First-principles data

r2SCAN+rVV10 run on NdSe2(100) (P21/c)/BaSnO3(100) (Pm-3m) stack finished: work of separation = 1.96 J/m², shortest distance across = 2.47 Å, interface dipole = 1.33 eV
LAK run on Ge5Sb3 (space group Pm-3m) finished: density of states within about 0.4 eV of the Fermi level = 0.499 states/eV per atom
r2SCAN run on Ga2Al2GeO8 (space group C2/m) finished: energy above hull = 23 meV/atom, cohesive energy = 5.52 eV/atom, density = 4.81 g/cm³
r2SCAN run on GaRh4La2P3 (space group P-4m2) finished: electrons per atom (filled shells, La 5d) = 2.2, band centre from the Fermi level (filled shells, La 5d) = -3.01 eV, electrons per atom (filled shells, La 4f) = 0.2, band centre from the Fermi level (filled shells, La 4f) = -2.20 eV, electrons per atom (filled shells, Rh 4d) = 8.3, band centre from the Fermi level (filled shells, Rh 4d) = -3.12 eV
HSE06+SOC run on L12 ZrPt3 (space group Pm-3m), holes finished: Seebeck coefficient at 600 K (doping 1e+18 per cm³) = -6 μV/K, Seebeck coefficient at 600 K (doping 1e+19 per cm³) = -6 μV/K, Seebeck coefficient at 600 K (doping 1e+20 per cm³) = -4 μV/K, Seebeck coefficient at 600 K (doping 1e+21 per cm³) = 6 μV/K
r2SCAN run on CaLaMg2Ag4 (space group R-3m) finished: absorption of a small sphere in water (400 to 700 nm) = 38 μm²/μm³, absorption of a small sphere in water (700 to 1350 nm) = 4.3 μm²/μm³
r2SCAN run on Al3In4MgSr2 (space group P-4m2) finished: permittivity at 633 nm (ε1) = 2.7, permittivity at 633 nm (ε2) = 34
SevenNet-0 (machine-learned potential) run on zinc-blende CdSe finished: volume = 30.0 Å³/atom; vs lab value: CdSe (P63mc): volume = 28.05 Å³/atom (diffraction)
r2SCAN+rVV10 run on Bi3Pt2Sr2 (space group C2/m) finished: nearest neighbours (Pt–Bi) = 2.82 Å, nearest neighbours (Sr–Pt) = 3.28 Å
r2SCAN run on ZnIr2Co (space group R3m) finished: magnetisation = 0.60 T, spin polarisation at Fermi level = -44 %
PBEsol run on VTi3C2 (space group P63/mmc), neutral vanadium antisite on the Ti site (6-fold site), calculated in a cell of 48 atoms (remark: doubtful: the cells may differ in a second way, such as a distortion that only some of them made, so their differences needn't come from the stated change) finished: density of states within about 0.4 eV of the Fermi level = 0.721 states/eV per atom
r2SCAN+U run on Mo2O5 (space group Pmmn) finished: largest altermagnetic splitting = 0.02 eV, mean altermagnetic splitting = 0.003 eV, lead of the best altermagnetic order over the best other = 0.2 meV per magnetic atom
r2SCAN run on pararammelsbergite (NiAs2) finished: theoretical band gap = 0.00 eV; vs lab value: NiAs2 (β, rammelsbergite, marcasite type, Pnnm): band gap = 0.05 eV (ceramic, approximate thermal gap from 400-500 K data, sintered sample, resistivity versus temperature)
r2SCAN run on BeCuP (space group P4/nmm) finished: theoretical band gap = 0.77 eV
r2SCAN+rVV10 run on TaAgRb2S4 (space group Fddd) finished: volume = 29.0 Å³/atom; vs lab value: volume = 29.64 Å³/atom (diffraction)
r2SCAN run on Al3FeHf2 (space group P63/mmc) finished: nearest neighbours (Fe–Al) = 2.58 Å, nearest neighbours (Hf–Al) = 3.00 Å
LDA run on SrInF6 (space group Fm-3m), on the lattice of CaInF6 finished: lowest optical phonon at the zone centre (negative if imaginary) = -102.4 cm⁻¹
r2SCAN run on Ca5CrN5 (space group Pbcm) finished: net magnetic moment = 0.00 μB/atom
r2SCAN run on Ca3Hf2TaN6 (space group C2/m) finished: field gradient Vzz (Hf) = 6.30 ×10²¹ V/m², field gradient's asymmetry (Hf) = 0.20, quadrupole coupling size (Hf) = 514 MHz, highest NQR line (Hf) = 110 MHz, field gradient Vzz (Ta) = -9.51 ×10²¹ V/m², field gradient's asymmetry (Ta) = 0.07
r2SCAN with HSE06 band edges run on CdSiAsP (space group I212121), substitutional Nb impurity at the Si site, defect formation energy minimized over growth conditions finished: formation energy with Fermi level at valence band top (charge +1) = 1.42 eV, formation energy with Fermi level at valence band top (charge 0) = 2.14 eV, formation energy with Fermi level at valence band top (charge -1) = 3.62 eV, formation energy with Fermi level at valence band top (charge -2) = 6.05 eV
r2SCAN+rVV10 run on C12H12Br3N2Sb (001) surface (space group P-1), top layer Br, then 2 H finished: surface energy = 0.13 J/m2
r2SCAN run on Cd3Tm (space group Cmcm) finished: bulk modulus = 66 GPa
r2SCAN run on MnKO4 (space group Pnma) finished: hole mass (along b) = 2.8 m_e, hole mass (along c) = 7.6 m_e, hole mass (along a) = 29 m_e
PBEsol run on WTa4C5 (space group C2/m) (remark: without LO-TO splitting) finished: highest zone-center phonon frequency = 678 cm-1
r2SCAN+U run on Cr2ScBaO8 (space group P-3m1) finished: field gradient Vzz (Ba) = -15.6 ×10²¹ V/m², field gradient's asymmetry (Ba) = 0.01, quadrupole coupling size (Ba) = 89.0 MHz, highest NQR line (Ba) = 44.5 MHz, field gradient Vzz (Sc) = -2.20 ×10²¹ V/m², field gradient's asymmetry (Sc) = 0.04
r2SCAN run on W finished: mean linear thermal expansion at 300 K = 4.2 ppm/K, mean linear thermal expansion from 300 to 1000 K = 4.4 ppm/K, fully quasi harmonic thermal expansion at 300 K = 4.3 ppm/K, mean Gruneisen parameter at 300 K = 1.61, thermal pressure at 300 K = 4.0 MPa/K, zero point swelling = 0.16 % of volume; vs lab value: linear thermal expansion coefficient = 4.6 10⁻⁶/K (α), Grüneisen parameter = 1.62 (bcc, 298 K, from expansion, compressibility and heat capacity)
PBEsol run on Zr2TaS6, neutral S vacancy (next to 2 Ta and 1 Zr) in a sheet, 27-atom cell, from the pure elements finished: formation energy = 2.45 eV
PET-OMat-S (machine-learned potential) run on Nb2WTiC4 (space group Cm) finished: lowest optical phonon at the zone centre (negative if imaginary) = 129.4 cm⁻¹
r2SCAN+rVV10 run on BiAgK2 (space group Cmcm) finished: gap slope with pressure = 175 meV/GPa, theoretical gap slope with log volume = -3.32 eV, theoretical least direct gap slope with log volume = -2.93 eV, hydrostatic bulk modulus = 19.0 GPa
r2SCAN+SOC run on IrPtSrO6 (space group P312) finished: orbital moments (spins along c, Pt) = 0.036 μB, orbital moments (spins along [1 −1 0], Pt) = 0.045 μB
PBE0 run on α-quartz SiO2, substitutional Ga impurity at the Si site next to a substitutional S impurity at the O site (remark: Ga_Si–S_O(+3) has rearranged away from the named sites; Ga_Si–S_O(+3) may not be converged) finished: transition level above valence band (+3/+2) = 1.09 eV
r2SCAN run on ReLi3H8 (space group Cm) finished: mean electron effective mass = 1.00 m_e